Simulation summary

- Ba2YInSe5 [Cmc21]: vdW-DF-cx lattice constant a 4.255 Å, lattice constant b 18.592 Å, lattice constant c 13.215 Å; vs experimental value: a = 4.252, b = 18.74, c = 13.271 Å (153 K, diffraction, on the paper's own axes)
- LaFeCN [P4/nmm], at 15 GPa: r²SCAN lattice constant a 3.549 Å, lattice constant c 7.236 Å, density 8.044 g/cm³, mean distance to the nearest neighbour 1.855 Å, shortest distance from Fe to its first shell of neighbours 2.019 Å, longest distance from Fe to its first shell of neighbours 2.019 Å
- CuAl2-type iron distannide, substitutional sodium on the iron site (Na_Fe), 1 in 8: r²SCAN (remark: not the ground state) lattice constant a 6.736 Å, lattice constant c 5.421 Å, mean distance from the doped site to its 10 nearest neighbours 2.985 Å, change in volume per atom 6.055 %
- In₂Al₃BAs₆ [Cm]: r²SCAN lattice constant a 13.37 Å, lattice constant b 3.999 Å, lattice constant c 11.43 Å